Task: estimate the r2SCAN meta-GGA result for wurtzite InN [P6_3mc] (at 3 gigapascals).
Answer: mean atomic volume 15.3 Å^3/atom
In experiments on InN (P63mc) at ambient pressure, the volume is 15.39 Å³/atom (diffraction).

Q: What does r2SCAN meta-GGA give for In2GaAsSb2 [P3m1]?
A: The calculated bandgap energy is 0.00 eV.

Q: What does isotropic Eliashberg theory in r²SCAN give for BaCd2 [Imma]?
A: The Tc obtained from the isotropic Eliashberg equations with the r²SCAN functional is 0.5 K.

Task: estimate the r2SCAN meta-GGA result for HfIrGe [Pnma].
Answer: mean atomic volume 16.9 Å^3/atom

Q: What does r²SCAN+rVV10, averaged at 300 K give for CaIn2Te4 [I-42m]?
A: The mean hole effective mass mh* is 1.44 m0.

Q: What does HSE06 hybrid DFT give for BiSF [P4/nmm]?
A: The calculated bandgap energy is 2.25 eV.

Q: What does r2SCAN meta-GGA give for ordered PbTe0.25Se0.75 [Pm-3m]?
A: The mixing energy relative to PbSe and PbTe in the Fm-3m structure is 27.97 meV per atom.

Task: estimate the PBEsol+DMFT at 600 K with a fixed double counting, paramagnetic result for NiPd2Au [P4/mmm] (double counting: fixed, kelvin: 600).
Answer: DMFT gap in the paramagnetic phase 0.0 eV, largest long-lived local moment of the paramagnet along a single axis from dynamical mean-field theory 0.7 μ_B and maximum DMFT instantaneous local moment √⟨m_z²⟩ 1.07 μ_B

Task: estimate the GW (G₀W₀@PBE) result for rock salt CaTe.
Answer: calculated bandgap energy 2.78 eV
Experiment gives CaTe (Fm-3m) an optical gap of 4.1 eV.

Task: estimate the MACE-MPA-0 (machine-learned potential) result for ordered PbSnSTe0.5Se0.5 [Pmm2].
Answer: mean atomic volume 30.1 Å^3/atom

Task: estimate the r²SCAN+rVV10 result for Cs3SbO3 [P213].
Answer: heat of formation -1.71 eV atom⁻¹

Q: What does r²SCAN+U give for BaNiO2 [P3121]?
A: The magnetic moment per atom is 0.50 μ_B/atom.

Q: What does r2SCAN meta-GGA give for VMnAs [Amm2]?
A: The mean atomic volume is 14.1 Å^3/atom.
As measured, VMnAs (P4/nmm) has a volume of 14.97 Å³/atom (diffraction).

Q: What does DD-RSH-CAM give for PbVO3Cl [Pca2_1]?
A: The calculated fundamental gap at the DD-RSH-CAM level is 3.30 eV.
Experimentally, PbVO3Cl (Pnma) has a band gap of 2.25 eV (powder, diffuse reflectance).

Q: What does r2SCAN meta-GGA give for Th7Au3 [P6_3mc]?
A: The magnetic moment per atom is 0.00 μ_B/atom.

Q: What does DFT (PBEsol) give for WRe [Pm-3m] (remark: doubtful)?
A: The average vF is 6.013 10⁵ m/s.

Task: estimate the r2SCAN meta-GGA result for fluorite-type NbH2.
Answer: volumetric mass density 6.71 g/cm3, energy above the convex hull of competing phases -32 meV per atom and electronic DOS g(EF) 0.31 per eV per atom

Task: estimate the HSE06 hybrid DFT result for ordered Cd0.25Hg0.25Zn0.5S [P3m1] (superlattice, 1/1 stacking).
Answer: calculated bandgap energy 1.58 eV

Q: What does r²SCAN+D3(BJ) give for a 2D slab of ordered In0.5Ga0.5Se0.5Te0.5 (two monolayers in the same orientation, selenium above tellurium)?
A: The calculated Eg^dir is 0.482 eV.

Task: estimate the VASP (PBEsol with hybrid band edges) result for GaAs (dopant: Be, doping density: 10^18.4/cm³, growth: 850 °C at anion share 0.5).
Answer: base-10 logarithm of the hole concentration per cm³ 18.40, acceptor binding energy 0.0202 eV, log₁₀(compensating charge density/cm⁻³) 14.86 and thermodynamic supersaturation -0.760 eV

Q: What does PET-OMat-S (machine-learned potential) give for BeZnS2 [P-4m2]?
A: The heat of formation is -0.92 eV atom⁻¹.

Task: estimate the r2SCAN meta-GGA result for MnOs [Pm-3m].
Answer: volumetric mass density 15.13 g/cm3, energy above the convex hull of competing phases -6 meV per atom, cohesive energy per atom 5.73 eV atom⁻¹ and electronic DOS g(EF) 0.44 per eV per atom

Task: estimate the DFT (PBE) result for MoNi8 [I4/mmm].
Answer: magnetic moment per atom 0.04 μ_B/atom

Task: estimate the r²SCAN+U result for NaMnB2O5 [C2/c] (element: Na).
Answer: energy above hull (E_hull) of the Na-free host framework 83 meV per atom